formula & symmetry & functional & result & lab value \\
\hline
Sr$_{3}$SnTe$_{4}$ & No. 65 & HSE06 & calculated direct gap E$_{g}$^dir 2.36 eV; mass density 5.07 g cm⁻³; decomposition energy ΔE$_{d}$ (compound minus competing phases) 32 meV atom⁻¹ & - \\
Ba$_{4}$P$_{2}$O & No. 64 & HSE06 & calculated direct gap E$_{g}$^dir 1.59 eV; calculated E$_{g}$^SOC 1.59 eV & - \\
Cd2Nb2O7 & Fd-3m & HSE06 & calculated direct gap E$_{g}$^dir 4.01 eV & - \\
CrF4 & I41md & HSE06 & calculated direct gap E$_{g}$^dir 3.29 eV & - \\
SrIrO$_{4}$ & No. 15 & GW (G₀W₀@r2SCAN) & calculated direct gap E$_{g}$^dir 1.52 eV; quasiparticle weight at the valence band maximum 0.66; Z factor at the conduction band edge 0.67 & - \\
Sr$_{2}$AlSbO$_{5}$ & No. 139 & r2SCAN & calculated direct gap E$_{g}$^dir 2.83 eV & - \\
SrZnPBr & R-3m & r2SCAN+rVV10 & calculated direct gap E$_{g}$^dir 1.28 eV & - \\
BiMn$_{2}$PaO$_{8}$ & No. 119 & HSE06 & calculated direct gap E$_{g}$^dir 2.03 eV; calculated E$_{g}$^SOC 1.92 eV & - \\
ZnCrPa$_{2}$O$_{8}$ & No. 12 & HSE06 & calculated direct gap E$_{g}$^dir 2.36 eV; calculated E$_{g}$^SOC 2.22 eV & - \\
BaBi$_{2}$O$_{6}$ & No. 162 & HSE06 & calculated direct gap E$_{g}$^dir 2.99 eV; calculated E$_{g}$^SOC 2.98 eV; mass density 6.94 g cm⁻³; decomposition energy ΔE$_{d}$ (compound minus competing phases) -11 meV atom⁻¹ & band gap = 1.93 eV (PbSb2O6 type) \\
C$_{13}$H$_{9}$BrN$_{4}$ & No. 9 & HSE06 & calculated direct gap E$_{g}$^dir 3.76 eV; calculated E$_{g}$^SOC 3.75 eV & - \\
C$_{2}$H$_{6}$ClCuSe & No. 14 & HSE06 & calculated direct gap E$_{g}$^dir 4.13 eV; calculated E$_{g}$^SOC 4.09 eV & - \\
RbNaAgBi & No. 11 & HSE06 & calculated direct gap E$_{g}$^dir 1.38 eV; calculated E$_{g}$^SOC 0.72 eV; calculated lowest direct energy gap with spin–orbit effects 0.94 eV & - \\
sinhalite (MgAlBO$_{4}$) & - & HSE06 & calculated direct gap E$_{g}$^dir 8.38 eV; calculated E$_{g}$^SOC 8.26 eV & - \\
BaIn$_{2}$Se$_{4}$ & No. 66 & r2SCAN+rVV10 & calculated direct gap E$_{g}$^dir 2.36 eV & BaIn2Se4 (Fddd): band gap = 2.62 eV (single crystal, 11 K, optical energy gap) \\
BaZrPo$_{3}$ & No. 62 & HSE06 & calculated direct gap E$_{g}$^dir 0.31 eV & - \\
CaCuTeO$_{5}$ & No. 15 & r2SCAN & calculated direct gap E$_{g}$^dir 1.11 eV; calculated E$_{g}$^SOC 1.09 eV & - \\
C14H18CuMo4N10O13 & P-1 & HSE06 & calculated direct gap E$_{g}$^dir 3.19 eV & - \\
Bi$_{4}$MnS$_{7}$ & No. 12 & HSE06 & calculated direct gap E$_{g}$^dir 1.69 eV & - \\
Na$_{3}$Y$_{2}$PuS$_{6}$ & No. 12 & r2SCAN & calculated direct gap E$_{g}$^dir 0.99 eV; calculated E$_{g}$^SOC 0.85 eV & - \\
Cu$_{3}$PO$_{4}$ & No. 164 & HSE06 & calculated direct gap E$_{g}$^dir 2.46 eV & - \\
AcRhRuO$_{6}$ & No. 149 & HSE06 & calculated direct gap E$_{g}$^dir 1.33 eV & - \\
Mg$_{2}$VO$_{4}$ & No. 141 & HSE06 & calculated direct gap E$_{g}$^dir 2.37 eV & - \\
(H$_{3}$O)LiSO$_{4}$ & No. 33 & HSE06 & calculated direct gap E$_{g}$^dir 7.69 eV; calculated E$_{g}$^SOC 7.69 eV & - \\